First-principles data

NbMoGe4 (P4/mmm, no. 123) | r²SCAN | ΔEf -0.17 eV/atom
Cs2TiCl6 (Fm-3m, no. 225), +1.6% biaxial (001) strain at constant perpendicular cell length | GGA-PBE | energy difference ΔE with respect to the unstrained lattice 0.984 meV per atom | mean in-plane stress (negative in compression) 0.283 GPa
rock salt BaSe, biaxial ε∥ = -2%, (001) plane | GGA-PBEsol | incompressibility 47 GPa [observed: BaSe (Fm-3m): bulk modulus = 43 GPa (high-pressure x-ray diffraction)]
YBr3 (P63/mcm, no. 193) | r2SCAN+rVV10 | maximum zone-center phonon frequency without the nonanalytic correction 266 cm⁻¹ | position of the strongest Raman peak between 120 and 400 cm⁻¹ 178 cm⁻¹ | Raman efficiency of the most intense line between 120 and 400 cm⁻¹ 203.1 10⁻⁹ per cm and steradian | total Raman scattering efficiency in the 120–400 cm⁻¹ range (excluding LO modes) 282.9 10⁻⁹ per cm and steradian | area of the most intense Raman band in the 120–400 cm⁻¹ range as a percentage of the full-spectrum area 50 %
CoVS2 (P3m1) | r²SCAN | theoretical Eg^dir 0.10 eV
KNi2Po2 (I4/mmm) | r²SCAN | calculated density 7.33 g/cm^3 | E_hull (compound itself excluded from the hull) 173 meV per atom | cohesive energy (E_coh) 3.12 eV/atom | DOS(EF) 0.33 per eV per atom
WMoCSi (P3m1, no. 156) | PET-MAD-S 1.6 (machine-learned potential) | lowest Γ-point phonon frequency excluding acoustic modes (imaginary reported as negative) 160.8 cm⁻¹
CsAu2F7 (Aea2) | HSE | theoretical bandgap energy 4.14 eV
Y2HfS5 (Pnma) | r²SCAN | magnetic moment 0.00 Bohr magnetons per atom
matlockite-type BaFI (P4/nmm) | PET-OMAD-S (machine-learned potential) | incompressibility 29 GPa [observed: bulk modulus = 47 GPa]
double perovskite Ba2CdWO6 (Fm-3m, no. 225) | HSE | theoretical Eg^dir 4.80 eV | bandgap calculated with spin–orbit coupling (SOC) 4.52 eV | calculated density 7.60 g/cm^3 | E_hull (compound itself excluded from the hull) -27 meV per atom
MgMnNi2Sb2 (I-42d, no. 122) | r²SCAN | largest local moment 3.93 μ_B | saturation magnetisation μ_0M_s 0.42 T | spin polarization ratio at the Fermi energy (absolute value) 20 % | energy change from FM to the most stable non-FM ordering 47 meV per magnetic atom
NiAlSi (I4/mmm, no. 139), spin-paired calculation | r²SCAN | calculated density 4.58 g/cm^3 | cohesive energy (E_coh) 4.73 eV/atom | DOS(EF) 0.254 per eV per atom
TaTiMo2 (P2/m, no. 10) | r²SCAN | ΔEf -0.08 eV/atom
Rb2Cu2TiS4 (P42/mcm, no. 132) | r²SCAN | volume 23.1 Å³ per atom [observed: volume = 22.95 Å³/atom (153 K, diffraction)]
rock salt ZrN (Fm-3m, no. 225), +2.25% [001] uniaxial strain, lateral dimensions fixed | AM05 | electronic density of states near the Fermi level (within about 0.2 eV) 0.337 states/eV per atom | average vF 10.01 10⁵ m/s | energy difference ΔE with respect to the unstrained lattice 9.780 meV per atom | longitudinal stress in uniaxial tension (+) or compression (−) 11.34 GPa
AuBe55 (P-6) | r²SCAN | magnetic moment 0.00 Bohr magnetons per atom
Ti3CN2 (I4/mmm, no. 139) | LDA | electronic density of states near the Fermi level (within about 0.2 eV) 0.357 states/eV per atom
Np2GeSe (R-3m, no. 166) | r²SCAN | largest local moment 3.72 μ_B | saturation magnetisation μ_0M_s 0.00 T | spin polarization ratio at the Fermi energy (absolute value) 0.0 %
Ti2WAl5 (P4/mmm, no. 123) | PET-OMAD-S (machine-learned potential) | lowest Γ-point phonon frequency excluding acoustic modes (imaginary reported as negative) 124.4 cm⁻¹
ordered LiBr0.5Cl0.5 (P4/mmm, no. 123) | LAK | formation energy referenced to the Fm-3m phases of LiCl and LiBr 16.50 meV per atom
CaZn2As2 (P-3m1, no. 164) | GW (G0W0 from PBE) | theoretical bandgap energy 1.08 eV
ZrCl2 (P63/mmc, no. 194) | GGA-PBE | calculated density 3.53 g/cm^3 | E_hull (compound itself excluded from the hull) -62 meV per atom | cohesive energy (E_coh) 4.73 eV/atom
Li5Ni2F12 (P1, no. 1) | r2SCAN+U | volume 9.5 Å³ per atom
CdCl2, atomically thin sheet, bilayer, one layer rotated by 180°, Cl directly above Cd | PET-OMAD-S+D3(BJ) (machine-learned potential) | interlayer binding energy of the bilayer 0.262 J/m^2
MgTiN2 (Pmmn, no. 59) | r²SCAN | magnetic moment 0.00 Bohr magnetons per atom
TaWGe4 (P4/mmm, no. 123), at the lattice parameters of TaWSi4 | GGA-PBE | theoretical bandgap energy 0.00 eV
NaLi2BN2 (I4/mmm, no. 139) | HSE | theoretical Eg^dir 3.80 eV | calculated density 2.01 g/cm^3 | E_hull (compound itself excluded from the hull) 9 meV per atom
Hg2Te3O8 (C2/c, no. 15) | HSE | theoretical Eg^dir 4.09 eV | bandgap calculated with spin–orbit coupling (SOC) 3.94 eV | calculated density 6.25 g/cm^3 | E_hull (compound itself excluded from the hull) 23 meV per atom
K4S3Cl2 (Pmn21, no. 31) | r2SCAN+rVV10 | ΔEf -1.50 eV/atom
LaRu2B2 (Fddd, no. 70), (101)-oriented surface | GGA-PBE | surface energy γ 1.65 J/m^2
ZrV3 (Fm-3m, no. 225) | GGA-PBEsol | ΔEf 0.19 eV/atom